Simulation summary

At the HSE06 hybrid DFT level, tetragonal CuI shows a computed bandgap energy of 2.91 eV. Experiment gives CuI (F-43m) a band gap of 3.12 eV.

At the HSE06 hybrid DFT level, CaLaNpO6 [P-31c] shows a computed bandgap energy of 3.02 eV.

According to r2SCAN meta-GGA, Sc2ZrRh3 [Cmmm, no. 65] has a free-carrier plasma frequency of 5.04 eV, a Fermi velocity v_F (rms) of 4.91 ×10⁵ m/s, a ρλ of 10.4 ×10⁻¹⁶ Ω m², a smallest principal plasma frequency of 4.47 eV, a maximum plasma frequency of 5.55 eV and a ρλ product along the best axis of 8.93 ×10⁻¹⁶ Ω m².

At the EAM (force field) level, Ta3Cu2 [I4/mmm, no. 139] shows a lowest Γ-point phonon frequency excluding acoustic modes (imaginary reported as negative) of 86.56 1/cm.

At the r2SCAN with HSE06 band edges level, F(S) in SrCuSF [P4/nmm, no. 129] shows a FWHM at 300 K of the luminescence from hole capture by a centre of charge 0 of 0.54 eV.

According to r2SCAN meta-GGA, CoMn3N4 [I4/mmm] has a largest atomic magnetic moment of 3.16 Bohr magnetons, a net magnetization of 0.00 T, an absolute spin polarisation at the Fermi level of 0.00 % and an E(lowest non-FM order) − E(FM) of -87.1 meV per magnetic atom.

At the r2SCAN meta-GGA level, Hf5CN4 [I4/m, no. 87] (remark: metallic, and in good metals electrons carry most of the heat) shows a Pugh's ratio B/G of 1.53, a speed of longitudinal sound waves of 6.15 km/s, a transverse sound velocity of 3.63 km/s, a Debye sound velocity v_D of 4.03 km/s, a Debye temperature T_D of 527 K and a theoretical minimum κ_L of 1.4 W m⁻¹ K⁻¹.

At the r2SCAN meta-GGA level, Sc5Ir4Pt [P4/mmm] shows an unscreened Drude plasma energy of 4.88 eV, a minimum unscreened ħω_p over polarizations of 3.42 eV, a lowest plasmon excitation energy of 12.63 eV, a localised surface plasmon Q factor (−ε_1/ε_2) for 633 nm light of 0.74, a solar absorptance at zero transmittance of 36 % and a luminous transmittance T_lum for a 10 nm thin film of 42 %.

At the HSE06 hybrid DFT level, neutral H(i) in TaW2B4 [Immm, no. 71] (35-atom cell, from the pure elements) (remark: doubtful: it includes the strain energy of another functional's geometry) shows a defect formation enthalpy ΔH_f of 1.82 eV.

At the HSE12s+SOC level, the (100) surface of WMoCr [P4/nmm] (4.6 Å film) shows a WF of 3.86 eV.

According to r2SCAN meta-GGA, the (11-1) surface plane of two-layer pseudowollastonite (CaSiO3) (Ca termination above O, SiO, O and Ca, from the bulk band edges) has a surface electron affinity (EA) of 1.64 eV.

At the HSE06 hybrid DFT level, ordered MgTe0.75Se0.25 [P-4m2, no. 115] shows a computed bandgap energy of 3.03 eV.

According to r2SCAN meta-GGA, a hcp Zr(10-10) slab has a WF of 3.75 eV. As measured, Zr (α, P63/mmc) has a work function of 4.05 eV.

According to r2SCAN+U, Cs3SrPu2O9 [Cm] has a magnetic moment per atom of 0.07 μ_B/atom.

According to HSE06+D3(BJ), Ti2PtS6 [C2/m] (at 6 GPa) has a m_e* of 0.43 m₀.

According to DD-RSH-CAM, interstitial Rb in Rb2WO4 [C2/m] (remark: further charges may be stable) has a (+1/0) level relative to the valence band maximum of 7.37 eV and a (+1/0) level's depth below the conduction band minimum of 1.37 eV.